Sr2SnS4 [Ama2]
functional: r²SCAN+rVV10
mean atomic volume: 26.7 Å³ per atom
lab value: volume 26.61 Å³/atom (diffraction)